Calculated properties

Ta$_2$OsB$_2$ (space group P4/mnc, no. 128) by r2SCAN => minimum B–B interatomic distance 1.90 Å, nearest-neighbour bond length d(Os–B) 2.37 Å, nearest-neighbour bond length d(Ta–B) 2.41 Å
silicon(IV) oxide (SiO$_2$) (space group P2$_1$/c, no. 14), -0.75% biaxial strain in the (100) plane by PBEsol => D$_{calc}$ 2.053 g/cm³, mean nearest-neighbor separation 1.614 Å, shortest Si–neighbor distance in the first coordination shell 1.605 Å, maximum first-shell bond length around silicon 1.627 Å [experimental value: unstrained SiO2 (crystalline silica): density = 2.66 g/cm³]
MgCuAl (space group I4mm, no. 107) by HSE06 (remark: doubtful: the k-mesh, or the interpolation on it, may be too coarse) => average DOS within approximately ±0.2 eV of the Fermi level 0.262 states/eV per atom, average Fermi velocity 11.28 10⁵ m/s
BaZrTe$_3$ (space group Pnma, no. 62), sodium interstitial (Na$_{\mathrm{i}}$) by the study of a defect (r2SCAN, against HSE06's band edges) => defect formation energy for a midgap Fermi level, minimized over the allowed atomic chemical potentials 1.08 eV, Na_i formation energy (E$_F$ at midgap, elemental Na reference) -0.36 eV
Au$_8$Ga$_2$Ge (space group C2/m, no. 12) by r2SCAN => Au 5d projected DOS at the Fermi level (states/eV per Au atom) 0.079, Ga 4s projected DOS at the Fermi level (states/eV per Ga atom) 0.11, Ga 4p projected DOS at the Fermi level (states/eV per Ga atom) 0.31, Ge 4s projected DOS at the Fermi level (states/eV per Ge atom) 0.13, Ge 4p projected DOS at the Fermi level (states/eV per Ge atom) 0.29
Nb6Mn6BeSi3BP (space group P3) by r2SCAN => maximum on-site magnetic moment 2.83 μ_B, magnetization 0.00 T, unsigned degree of spin polarisation at E$_F$ 0.00 %, FM stabilisation energy against the most favourable competing order -43 meV per magnetic atom
dicobalt nitride (Co$_2$N) (space group Pnnm, no. 58) by HISS (remark: doubtful: it relaxed to a cell whose proportions differ from the given one's by over 8%) => wavenumber of the lowest-lying optical phonon at the Brillouin zone centre (negative if imaginary) -754.2 1/cm
Nd$_2$O$_2$(O$_2$) (space group C2/m, no. 12), temperature: 300, carriers: electrons, doping: 19 by r2SCAN => longitudinal modulus used as AMSET input 221 GPa
Zn$_2$GaPN$_4$ (space group I$\bar{4}$, no. 82), (001) surface plane, outermost layer a half layer of N, subsurface ZnP, from the bulk band edges by r2SCAN => surface ionization energy 7.58 eV
C$_6$H$_4$BrCu$_2$N$_5$ (space group Cc, no. 9) by r2SCAN+rVV10 => electron effective mass m* 5.30 m_e
LaMg (110) (Pm$\bar{3}$m)/HfRu (110) (Pm$\bar{3}$m) interface by r2SCAN+rVV10 => work of separation W$_{sep}$ 2.76 J m-2, d$_{min}$ (film–substrate) 2.63 Å, work function difference (film minus the substrate) -1.10 eV
Ti$_6$Sn$_2$P (space group P$\bar{6}$2m, no. 189), (10$\bar{1}$0) surface plane, outermost layer Ti, subsurface Sn by r2SCAN => surface energy γ 1.80 J m-2
TaVO5 (space group P21/c), F on O's site, site 4e at 0.01 0.52 0.26 by r2SCAN with HSE06 band edges (remark: further charges may be stable) => emission linewidth at 300 K for hole capture by the 0 charge state 0.69 eV
MgYFe$_4$ (space group F$\bar{4}$3m, no. 216) by PBEsol (remark: without LO-TO splitting) => ω$_{max}$(Γ) 273 1/cm
TiMoGa (space group I4/mmm, no. 139) by r2SCAN => resistivity–mean free path product along the worst axis 13.3 ×10⁻¹⁶ Ω m²
NaCu2NbS4 (space group Ama2) by r2SCAN => electric field gradient V$_{zz}$ at Na 0.18 ×10²¹ V/m², (V$_{xx}$ − V$_{yy}$)/V$_{zz}$ at the Na site 0.72, size of the Na NMR quadrupolar coupling C$_Q$ 0.452 MHz, highest ν$_{NQR}$(Na) 0.245 MHz, electric field gradient V$_{zz}$ at Nb -4.03 ×10²¹ V/m², (V$_{xx}$ − V$_{yy}$)/V$_{zz}$ at the Nb site 0.18
Mg4P6N12Se (space group I-43m) by r2SCAN => pressure coefficient of the band gap dE_g/dP 51.6 meV/GPa, computed V(dE_g/dV) -7.88 eV, computed logarithmic volume derivative of the minimum direct bandgap -7.91 eV, B 153 GPa
Hf$_3$Cu (space group P4/mmm, no. 123) by PBEsol => ΔE$_f$ -0.09 eV per atom
Ba$_5$Ga$_4$Se$_{10}$ (space group Fmm2, no. 42) by r2SCAN+rVV10 and r2SCAN (remark: signs depend on the cell's orientation) => e$_{15}$ -0.06 C m⁻², e$_{24}$ 0.24 C m⁻², e$_{31}$ 0.03 C m⁻², e$_{32}$ 0.16 C m⁻², e$_{33}$ 0.59 C m⁻²
WC-type niobium(III) nitride (space group P$\bar{6}$m2, no. 187), -3% uniaxial strain along [11-20], other dimensions held by PET-OMat-S (machine-learned potential) => wavenumber of the lowest-lying optical phonon at the Brillouin zone centre (negative if imaginary) 535.7 1/cm
HfZrN$_2$ (space group P4/mmm, no. 123) by r2SCAN => shear modulus μ 162 GPa, Young modulus 406 GPa
RbTmO$_2$ (space group R$\bar{3}$m, no. 166), missing thulium atom (v$_{\mathrm{Tm}}$) by r2SCAN with HSE06 band edges => N$_{unpaired}$ (excluding 4f, q = +1) 0.00, N$_{unpaired}$ (excluding 4f, q = -2) 1, N$_{unpaired}$ (excluding 4f, q = -3) 0.00
Sc2ZrO (space group P63/mmc) by LDA (remark: doubtful: it includes the strain energy of another functional's geometry) => ΔE$_f$ -1.73 eV per atom
dibarium trisilicate (Ba$_2$Si$_3$O$_8$) (space group P2$_1$, no. 4) by r2SCAN => Ba-projected mean phonon frequency 96 1/cm, Si-projected mean phonon frequency 594 1/cm, O-projected mean phonon frequency 488 1/cm
L12 trinickel aluminide, (100) surface plane by r2SCAN => surface energy γ 2.46 J m-2
NbNi$_{15}$Ge$_4$ (space group P4/mmm, no. 123) by r2SCAN => density of states at the Fermi level 0.21 per eV per atom
TlVBr$_6$ (space group F$\bar{4}$3m, no. 216) by TASK (remark: doubtful) => hole effective mass (harmonic mean over directions) 1.486 m_e
Rb$_2$RaBr$_4$ (space group I$\bar{4}$2d, no. 122) by r2SCAN+rVV10 shifted to the HSE06 gap => photon energy at which the direct absorption coefficient reaches 1 μm⁻¹ 5.45 eV, computed optical absorption onset relative to E$_g$ 0.08 eV, photon energy at which the direct absorption coefficient reaches 10 μm⁻¹ 6.36 eV, absorption coefficient at 589 nm from direct transitions 0.00 per μm, η$_{max}$ of an ideal 0.5 μm thick solar cell (direct transitions only) 0.0 %
Ti2Zn3 (space group P4/m) by r2SCAN => shear modulus μ 48.9 GPa, Young modulus 128 GPa, Poisson's ratio ν 0.30, D$_{calc}$ 6.41 g/cm³, B 109 GPa, elastic anisotropy (universal index) 2.0
C$_{10}$H$_4$O$_9$Sr$_2$ (space group C2/c, no. 15) by r2SCAN+rVV10 => electron effective mass m* 4.60 m_e
half-Heusler MnNiSb by r2SCAN+rVV10 => volume 16.8 Å³ per atom [experimental value: volume = 17.23 Å³/atom (diffraction)]
Zr$_3$PdC (space group Cmcm, no. 63), temperature: 300 by Boltzmann equation in PET-MAD, on a structure that the potential relaxed and DFT didn't (remark: without scattering by electrons; metallic, and in good metals electrons carry most of the heat; the lattice part leaves out scattering by electrons, so may be too high) => orientationally averaged κ$_{ph}$ at T = 300 K from the BTE with MLIP force constants 5.92 W/m·K, largest principal value of the lattice thermal conductivity tensor at 300 K (machine learning interatomic potential, phonon BTE) 7.86 W/m·K, smallest principal value of the MLIP-based BTE lattice thermal conductivity tensor at 300 K 3.16 W/m·K, ratio of maximum to minimum directional lattice thermal conductivity at 300 K from the Boltzmann transport equation with a machine learning interatomic potential 2.49, MLIP-BTE average κ$_{lat}$ at 300 K with no isotope scattering 6.42 W/m·K, aa component of the lattice thermal conductivity tensor at 300 K (phonon Boltzmann equation, ML interatomic potential) 7.86 W/m·K